Compound; Space group; Method; Bulk modulus B [GPa]; experimental value
Bi2ZnPtO6; P21/c; r2SCAN meta-GGA; 110; -
tetragonal TiFeZn; I4mm; r2SCAN meta-GGA; 115; -
rhombohedral Co2Se3; R-3c; DFT (PBEsol); 133; -
orthorhombic MoPt6Ni5; Immm; EAM (force field); 209; -
hexagonal Y10Ge3Te3; P-62m; r2SCAN meta-GGA; 70; -
rhombohedral Ca3SnSe4; R-3m; r²SCAN+rVV10; 54; -
Ti3Zn5; Cmmm; r2SCAN meta-GGA; 109; -
In3SbTe6; P21/m; r²SCAN+rVV10; 25; -
tetragonal SrIrSn2Ge; I4mm; r2SCAN meta-GGA; 77; -
orthorhombic Ca2CuIrN2; Pmmm; r2SCAN meta-GGA; 115; -
olivine-type NaYGeO4; -; r2SCAN meta-GGA; 96; -
AlTi4N3 MAX phase; -; PBE+D3; 214; bulk modulus 216 GPa (powder, synchrotron X-ray diffraction in a diamond anvil cell to 55 GPa)
orthorhombic Ba4Pd3Pt; Pmm2; r2SCAN meta-GGA; 36; -
BaSr4Pd; C2/c; r2SCAN meta-GGA; 12; -
trigonal Ti3Fe2Co; P-3m1; r2SCAN meta-GGA; 143; -
La2Ni; Pnma; DFT (PBEsol); 45; -
monoclinic Sr3CaCu2O6; Cm; r2SCAN meta-GGA; 111; -
tetragonal Mg2LaZn2; I4/mmm; SevenNet-l3i5 (machine-learned potential); 47; -
RhGaAl2; Cmcm; r2SCAN meta-GGA; 123; -
monoclinic CsO3; P21/c; r2SCAN meta-GGA; 16; -
Sc3NiPt2Sn3; P-62m; r2SCAN meta-GGA; 127; -
orthorhombic Ta3Mo5; Cmmm; EAM (force field); 236; -
hexagonal Ca3N2; P63/mmc; PET-OMAD-S (machine-learned potential); 70; -
hexagonal Ce3CuSnS7; P63; r2SCAN meta-GGA; 54; -